Within r²SCAN+rVV10, Hf substituting for Zr in SrZrP2O8 in P-1 (1 in 4) (remark: doubtful: the cell isn't fully relaxed) is found to have a calculated maximum gap around the Fermi energy of 4.943 eV and a calculated energy separation between the highest filled and lowest empty states of 4.943 eV.

TeO3 in R-3c was studied in r²SCAN+SOC, where its calculated maximum gap around the Fermi energy equals 2.022 eV and its calculated energy separation between the highest filled and lowest empty states equals 2.022 eV. As measured, it has a band gap of 3.1 eV (reanalysis of a published diffuse reflectance spectrum).